- MoS2 (R3m, hexagonal axes, 9 atoms per cell, diffraction): volume of the unit cell (measured) 158.5 Å³
- SmO (rock salt, Fm-3m, 8 atoms per cell, phase prepared at high pressure): volume of the unit cell (measured) 120.8 Å³
- Cs2TlMoF6 (elpasolite, Fm-3m, 40 atoms per cell, powder diffraction): volume of the unit cell (measured) 827.9 Å³
- TaSe2 (R3m, hexagonal axes, Z = 3, 3 K, neutron powder diffraction): volume of the unit cell (measured) 194.9 Å³